compound	symmetry	system	method	result	expt.
Ba₂AlTaO₆	Fm3̄m	-	WC	electron band mass 0.84 mₑ	-
B33 HfNi(111) surface	Cmcm	nonmagnetic calculation	r2SCAN	E_vac − E_F 4.1 eV	-
NaNi₃O₆	P3̄1m	-	r2SCAN	mass per unit volume 4.23 g/cc; energy relative to the most stable decomposition products 26 meV per atom; atomization energy per atom 4.36 eV atom⁻¹; density of states at the Fermi energy 0.45 per eV per atom	-
chalcopyrite ZnSiAs₂	I4̄2d	-	at 0 K, r2SCAN	largest linear electro-optic coefficient at constant strain 2.94 pm/V; clamped n³r along the optimal direction 107.6 pm/V; max. n³r^S/ε (ε parallel to the field) 8.52 pm/V	-
Pt₂AgGa	I4/mcm	-	r2SCAN	magnetic moment per atom 0.0 μB/atom	-
Ba4Fe3TiO12	Im-3	-	r2SCAN	mass per unit volume 6.35 g/cc; atomization energy per atom 5.54 eV atom⁻¹	-
CdZnSSe	P3m1	-	PBEsol	computed smallest direct gap 0.578 eV	Cd0.5Zn0.5S0.5Se0.5 (wurtzite, P63mc): band gap 2.45 eV (film, 300 K, optical transmission)
ThHfN2F2	P21	-	HSE06	energy relative to the most stable decomposition products 47 meV per atom	-
CNI	R3m	-	r2SCAN+D4	mass per unit volume 3.27 g/cc; energy relative to the most stable decomposition products 595 meV per atom	-
B2 MgAg	Pm-3m	+4.5% biaxial strain in the (001) plane, other dimensions held	PET-MAD-S 1.6 (machine-learned potential)	lowest optical phonon frequency at Γ (imaginary shown as negative) 168.5 cm⁻¹	-
LiAgIn₂Se₄	Pmn2₁	-	HSE06	computed bandgap 1.6 eV	-
Zr2HfC	P63/mmc	-	PBEsol	bulk modulus 130 GPa	-